r2SCAN+rVV10 run on monoclinic RbGeBr3 (space group P21) finished: energy of formation = -1.18 eV/atom
DFT (PBE) run on tetragonal Fe2NiAl (space group P42/mmc) finished: largest atomic moment = 2.63 μB, magnetisation = 1.13 T, size of the spin polarisation at Fermi level = 24 %, lead of parallel spins over the best other order = 108 meV per magnetic atom; vs experimental value: Fe2NiAl (inverse Heusler, Hg2CuTi type, F-43m): saturation moment per atom 1.115 μB (SQUID magnetometry)
DFT (PBEsol) run on hexagonal NaIn2 (space group P63/mmc) finished: lowest optical phonon at the zone centre (negative if imaginary) = 34.41 cm⁻¹
r2SCAN+rVV10, with polar phonons by Feynman's polaron run on monoclinic Mg5Sb2Br4 (space group C2) finished: mass of the electrons' large polaron = 0.272 mₑ